Co1 Ir1 Ta1 Zn1 in No. 216
functional: r²SCAN
mean atomic volume: 14.1 A^3/atom

Ca1 Cd1 Hg2 in No. 225
functional: r2SCAN+rVV10
bulk modulus B: 53 GPa

YBrClI in P-1, +1% uniaxial strain along [010]
functional: LDA
effective mass of electrons: 1.25 mₑ

Ba3Lu4O9 in R32, +1.8% shear strain between [11-20] and [1-100]
functional: r²SCAN
lowest optical phonon frequency at Γ (imaginary shown as negative): 24.62 cm⁻¹
orientationally averaged electronic relative permittivity εr,∞: 4.024
directionally averaged long-wavelength refractive index: 2.006

Ba(OH)Br·2H2O in No. 129
functional: r2SCAN with spin–orbit coupling
valence-band spin splitting: 0.00 meV
spin-splitting parameter α of the valence band: 0.00 eV Å
CB spin splitting: 0.00 meV
spin-splitting parameter α of the conduction band: 0.00 eV Å

GaAl3 in Cmmm
functional: GGA-PBEsol
DOS within ~0.2 eV of EF: 0.387 states/eV per atom
directionally averaged bare plasma frequency: 11.99 eV
direction-averaged ρλ: 5.253 10⁻¹⁶ Ω m²

TlBi16Mg7O48 in Fmmm
functional: GGA-PBEsol
E_f: -1.25 eV/atom

Al2 S1 Si1 in No. 122, at 600 K
functional: r²SCAN
lattice thermal conductivity κL of an individual 100 nm crystallite along the a axis: 7.0 W/m·K
b-axis κph within one 100 nm crystallite: 7.0 W/m·K
lattice thermal conductivity along the c axis within a single 100 nm grain: 6.4 W/m·K

W2SiGe3 in C2
functional: MACE-MPA-0 (machine-learned potential)
lowest optical phonon frequency at Γ (imaginary shown as negative): 70.10 cm⁻¹

Ti5Ga in P-62m
functional: r²SCAN
hyperbolic bandwidth: 0.00 eV
mean imaginary dielectric constant ε₂ due to interband transitions at wavelengths of 800 to 2500 nm: 48

Co4InNi in P-6m2
functional: LDA
bulk modulus B: 195 GPa

β-BeO, +4.5% uniaxial strain along [100]
functional: LDA
calculated band gap: 7.17 eV
expt.: unstrained BeO (wurtzite, P63mc): band gap 10.6 eV

B6 Ba7 O18 Ti1 in No. 148
functional: r²SCAN
electron density-of-states effective mass: 22 mₑ
effective conduction band density of states (300 K): 2.5e+21 cm^-3
energy difference between the first and second conduction bands: 0.02 eV
hole mass: 7.2 mₑ
DOS effective mass m*_DOS (holes): 14 mₑ
NV (300 K): 1.3e+21 cm^-3

ordered W0.5Mo0.5Pt in No. 47
functional: HSE
calculated band gap: 0.00 eV

Cu1 O3 V1 in No. 63
functional: r²SCAN
lowest optical phonon frequency at Γ (imaginary shown as negative): -101.3 cm⁻¹

Al6 Ga3 Hf2 Zr1 in No. 69
functional: PET-MAD-S 1.6 (machine-learned potential)
remark: without LO-TO splitting
maximum zone-center phonon frequency (no LO-TO splitting): 313 cm⁻¹

F1 Na3 O9 Si3 Sn1 in No. 12, at 300 K
functional: r²SCAN
wavenumber below which modes carry 50% of the heat in a polycrystal with 100 nm grains: 68 cm⁻¹
wavenumber below which modes carry 90% of the heat in a polycrystal with 100 nm grains: 255 cm⁻¹

ordered W0.5Mo0.5SeS in No. 187, Se vacancy (V_Se)
functional: r2SCAN+rVV10 with HSE06 band edges
(1−/0) defect level above the top of the valence band: 1.24 eV
(1−/0) defect level below the bottom of the conduction band: 0.02 eV

LaMgCu in P-62m
functional: r²SCAN
E_f: -0.16 eV/atom

Cu4 Ga3 Sn1 Sr2 in No. 115, recoil-free γ-ray resonance absorption by tin-119
functional: r²SCAN
isomer shift (IS) at the Sn site relative to CaSnO3 or SnO2: 1.88 mm/s
Sn quadrupole splitting: 1.20 mm/s
main component Vzz of the EFG tensor at Sn: -14.5 ×10²¹ V/m²
EFG asymmetry parameter η at the Sn site: 0.00

Li1 Rh1 Se2 in No. 164
functional: GGA-PBEsol
remark: doubtful
effective mass of electrons: 0.25 mₑ

Ag1 In3 Se5 in No. 1, conduction electrons
functional: HSE06 with spin–orbit coupling
S at carrier concentration 1e+18 cm⁻³ and T = 600 K: -330 uV/K
S at carrier concentration 1e+19 cm⁻³ and T = 600 K: -152 uV/K
S at carrier concentration 1e+20 cm⁻³ and T = 600 K: -48 uV/K

Ca1 Ge3 Nb1 in No. 194
functional: r²SCAN
bulk modulus B: 95 GPa

Ag1 Cu1 Ge1 Te4 Zn1 in No. 82, at 300 K
functional: r2SCAN+rVV10
κL: 3.2 W/m·K
κL (isotopically pure): 3.3 W/m·K
lattice thermal conductivity κL for 100 nm grains: 1.8 W/m·K
thermal diffusivity α (lattice only): 2.3 mm²/s
CV: 1.41 MJ/(m³ K)
heat-capacity-weighted anharmonic linewidth (% of frequency): 2.1

Tm2Au in Pnma
functional: r²SCAN
abs. cross section per particle volume (small sphere in water, 400–700 nm): 21 μm²/μm³
abs. cross section per particle volume (small sphere in water, 700–1350 nm): 5.9 μm²/μm³

Au2 Fe1 Pt1 in No. 99
functional: r²SCAN
mean Fe Bader volume: 10.2 Å^3
mean Pt Bader volume: 17.5 Å^3
mean Au Bader volume: 17.7 Å^3

Ag2 Ba1 S1 Se3 Sn1 in No. 1
functional: r2SCAN+rVV10
Sn 5p orbital occupancy per atom: 2.1
Se 4p orbital occupancy per atom: 4.8
centre of gravity of the occupied Se 4p states with respect to the top of the valence band: -3.38 eV
S 3p orbital occupancy per atom: 4.9
centre of gravity of the occupied S 3p states with respect to the top of the valence band: -3.67 eV

amorphous Si3N4, Ta incorporated on the Si site (Ta_Si), mean over sites
functional: HSE
remark: this method missed its lab check in oxides; a learned potential made the glass
E_vert(+1→0) referenced to the valence band maximum: 3.29 eV
vertical transition level (+1 → 0), depth below the conduction band minimum: 0.92 eV
E_vert(0→+1) referenced to the valence band maximum: 1.43 eV
vertical transition level (0 → +1), depth below the conduction band minimum: 2.78 eV
E_vert(-1→0) referenced to the valence band maximum: 1.32 eV
vertical transition level (-1 → 0), depth below the conduction band minimum: 2.90 eV

Cs3 Ga1 O6 Tl2 in No. 12, +0.75% biaxial strain in the (010) plane
functional: MACE-MPA-0 (machine-learned potential)
mean atomic volume: 17.9 A^3/atom

K4 S11 Ta2 in No. 2
functional: r2SCAN+rVV10
elastic constant C24: -5.7 GPa
elastic constant C25: -2.5 GPa
elastic constant C26: 6.7 GPa
elastic constant C34: 0.9 GPa
elastic constant C35: -1.7 GPa
elastic constant C36: 4.2 GPa

Al1 La1 O3 in No. 63
functional: r²SCAN
effective mass of electrons: 0.53 mₑ

In3 Ni2(11-20) in No. 164, top layer In3 Ni2, then In3 Ni2
functional: r²SCAN
work function φ: 4.48 eV